Calculated properties

Crystal	Symmetry	Case	Theory	Remark	Result	expt.
Tl₃AsSe₃	R3m	+1.5% uniaxial deformation along [1-100]	rev-vdW-DF2	-	theoretical Eg 0.56 eV	unstrained Tl3AsSe3 (R3m): band gap 1.3 eV
PdSe2 on WSSe	-	-	r2SCAN+rVV10 with HSE06 band edges	-	CBM of PdSe₂ relative to WSSe -0.357 eV	-
Sr2Ir3CuSn4	P-4m2	-	r²SCAN	-	Fermi-level DOS projected onto Sr 4d orbitals (per eV per Sr atom) 0.50; Fermi-level DOS projected onto Ir 5d orbitals (per eV per Ir atom) 0.75; Fermi-level DOS projected onto Cu 3d orbitals (per eV per Cu atom) 0.12; Fermi-level DOS projected onto Sn 5s orbitals (per eV per Sn atom) 0.052; Fermi-level DOS projected onto Sn 5p orbitals (per eV per Sn atom) 0.47	-
Y₂Au₂Si₃	Cmcm	-	r²SCAN	-	density of electronic states at εF 0.26 per eV per atom	-
Ta₂PtSe₆	C2/m	-	r2SCAN+rVV10	-	Fermi-level DOS projected onto Pt 5d orbitals (per eV per Pt atom) 0.10; Fermi-level DOS projected onto Ta 5d orbitals (per eV per Ta atom) 0.84; Fermi-level DOS projected onto Se 4p orbitals (per eV per Se atom) 0.14	-
Al7BN8	Cm	-	r²SCAN	-	explicit (electron-phonon) part of the temperature derivative of the energy gap at 300 K -0.41 meV/K; band gap ZPR at fixed lattice parameters -431 meV; explicit electron-phonon contribution to the Eg shift at 300 K (zero-point plus thermal) -483 meV	-
Re2GeSi	P-6m2	(20-21) surface	r²SCAN	-	γ_surf 2.24 J m⁻²	-
NaCuF₂	P6₃/mmc	-	TASK	-	median photon energy of the optical transitions 10.76 eV	-
BaIr₂O₅	P2₁/c	-	r²SCAN	-	volume 13.4 A^3/atom	-
Zr₂N₂Se	Immm	-	r²SCAN	-	ΔHf -1.84 eV per atom	-
TmBi₂O₄Cl(001) surface	P4/mmm	terminated by a half-occupied layer of Cl, with Bi beneath, from the bulk band edges	r²SCAN	4f levels left out	surface electron affinity (EA) 4.97 eV	-
Li₄MnSn₂Se₇	Cc	-	r2SCAN+rVV10 shifted to the HSE06 gap	-	theoretical onset energy in excess of the band gap Eg 0.04 eV; direct absorption edge (α = 10 μm⁻¹) 2.79 eV; α_direct at λ = 589 nm 0.00 per μm; theoretical maximum power conversion efficiency of a 0.5 μm thick solar cell from direct absorption 11.8 %	-
Fr₂TlCoF₆	Immm	-	r2SCAN+U	-	minimum cobalt–fluorine bond distance d_min 1.92 Å; minimum thallium–fluorine bond distance d_min 2.68 Å; minimum francium–fluorine bond distance d_min 3.28 Å	-
Ti₂IrGe₅	C222	-	r²SCAN	-	crystallographic density Dx 8.695 g/cc; mean nearest-neighbour distance 2.585 Å; lattice parameter along the a axis 5.067 Å; lattice parameter b 8.496 Å; c-axis lattice parameter 5.776 Å; Ge-site bond length averaged over the 12 nearest neighbours 2.827 Å	-
ZrWO₄	I4₁/amd	-	r²SCAN	-	crystallographic density Dx 8.92 g/cc; energy relative to the most stable decomposition products 205 meV per atom; crystal binding energy relative to isolated atoms 6.89 eV per atom	-
CoPtCu5	R3m	-	MACE-MPA-0 (machine-learned potential)	without LO-TO splitting	highest phonon wavenumber at q = 0 (without LO–TO splitting) 236 cm^-1	-
C₉H₉ClCuN₅(011) surface	P-1	H-terminated, with H and CH beneath, from the bulk band edges	HSE06	-	surface ionization energy 6.50 eV	-
MgMn2O8	P-3m1	-	r2SCAN+rVV10	-	conduction-band effective mass 3.30 mₑ	-
ZnTa2O6	C2/m	-	MACE-MPA-0 (machine-learned potential)	-	volume 12.7 A^3/atom	ZnTa2O6 (Pbcn): volume 11.32 Å³/atom (diffraction)
Mg₂InPN₄	Pmn2₁	hole carriers	HSE06 + SOC	-	Seebeck coefficient α for a doping density of 1e+18/cm³ at 300 K 660 μV K⁻¹; Seebeck coefficient α for a doping density of 1e+19/cm³ at 300 K 462 μV K⁻¹; Seebeck coefficient α for a doping density of 1e+20/cm³ at 300 K 268 μV K⁻¹; Seebeck coefficient α for a doping density of 1e+21/cm³ at 300 K 90 μV K⁻¹	-
ScCu₄In	F-43m	hole carriers	HSE06 + SOC	-	Seebeck coefficient α for a doping density of 1e+18/cm³ at 900 K 33 μV K⁻¹; Seebeck coefficient α for a doping density of 1e+19/cm³ at 900 K 35 μV K⁻¹; Seebeck coefficient α for a doping density of 1e+20/cm³ at 900 K 51 μV K⁻¹; Seebeck coefficient α for a doping density of 1e+21/cm³ at 900 K 120 μV K⁻¹	-
Li₂ZnGeO₄	Pc	-	r²SCAN	-	average vibrational frequency of the lithium atoms 423 cm^-1; average vibrational frequency of the zinc atoms 189 cm^-1; average vibrational frequency of the germanium atoms 296 cm^-1; average vibrational frequency of the oxygen atoms 468 cm^-1	-
Ag₆GeO₄(SO₄)	I4₁/amd	-	HSE06	-	net magnetic moment μ 0.00 μ_B/atom	-
double perovskite Sr₂NdBiO₆	-	-	HSE06	4f levels left out	theoretical smallest direct gap 3.89 eV; theoretical fundamental gap including spin–orbit effects 3.58 eV; theoretical lowest direct energy gap with spin–orbit effects 3.91 eV	-
BaAgN	P4₂/mmc	-	r2SCAN+rVV10	-	ΔHf -0.29 eV per atom	-
C₁₄H₁₀Cl₄FeO₂S₇	P-1	-	r2SCAN+rVV10	-	iron electric field gradient (Vzz) 1.41 ×10²¹ V/m²; iron electric field gradient (EFG) asymmetry parameter 0.27	-
Pt₉Zn₂Sn	P4/mmm	-	r²SCAN	-	Drude plasma energy ħΩ_p 4.44 eV; √⟨v_F²⟩ 4.03 ×10⁵ m/s; figure of merit ρ0λ 10.9 ×10⁻¹⁶ Ω m²; minimum plasma energy ħω_p 3.60 eV; ωp,max 4.80 eV; resistivity × MFP along the best axis 9.32 ×10⁻¹⁶ Ω m²	-
Sr2ZnUO6	P21/c	-	r²SCAN	-	crystallographic density Dx 6.89 g/cc; energy relative to the most stable decomposition products 35 meV per atom; crystal binding energy relative to isolated atoms 5.77 eV per atom	-
La₂RuRh₃Sb₄	P-4m2	-	r²SCAN	-	theoretical fundamental gap including spin–orbit effects 0.00 eV	-
Hf₂PdAl₈	P4/mmm	-	r²SCAN	-	magnitude of the Pd quadrupole coupling constant 72.6 MHz; highest zero-field quadrupole resonance frequency of the Pd nuclei 21.8 MHz	-
Ca2ScVO6	P21/c	-	r²SCAN	-	minimum vanadium–oxygen bond distance d_min 1.87 Å; minimum scandium–oxygen bond distance d_min 2.08 Å; minimum calcium–oxygen bond distance d_min 2.34 Å	-
CeCoC	P2₁/c	-	r²SCAN	-	volume 14.7 A^3/atom	-